Calculated properties

DFT-LDA gives K₄H₃I (space group Pm-3m) a mean clamped-ion dielectric constant of 2.960, a n_∞ (orientational average) of 1.720 and a n_e − n_o of 0.000.

DFT (PBEsol) gives ordered Hf₀.₅Zr₀.₅O₂ (space group I-4m2) (1:1 superlattice) a mean clamped-ion dielectric constant of 4.271.

DFT (PBEsol) gives rutile (TiO₂) a mean clamped-ion dielectric constant of 7.960 and a n_∞ (orientational average) of 2.821. Measurements on it find an electronic permittivity of 7.37 (rutile, weighted mean over directions) and a refractive index of 2.9 (rutile, larger of the two principal indices).

DFT (PBEsol) gives HfO₂ (space group P4₂/nmc) (biaxially strained by +1% in the (001) plane) a mean clamped-ion dielectric constant of 5.143. Experiment gives unstrained HfO2 (phase not stated) an electronic permittivity of 4 (refractive index squared).

DFT-LDA predicts that Al₃Sr₂BaSi₃H₃ (space group R3) (remark: doubtful) has a mean clamped-ion dielectric constant of 14.88 and a n_∞ (orientational average) of 3.858.

DFT (PBEsol) predicts that PbSr₃Se₄ (space group Pm-3m) (remark: doubtful) has a mean clamped-ion dielectric constant of 7.865 and a n_∞ (orientational average) of 2.804.

DFT (PBEsol) predicts that LiRbO (space group P4/nmm) (remark: doubtful) has a mean clamped-ion dielectric constant of 4.127, a direction-averaged CLTE at 300 K of 30.01 10⁻⁶/K, a Gruneisen gamma at 300 K of 0.151 and a n_∞ (orientational average) of 2.031.

DFT (PBEsol) gives ZnGeN₂ (space group R-3m) (remark: doubtful) a mean clamped-ion dielectric constant of 8.636 and a n_∞ (orientational average) of 2.939. In experiments on ZnGeN2 (alloy, P63mc), the refractive index is 2.35 (film, at 632.8 nm, rutile prism coupling).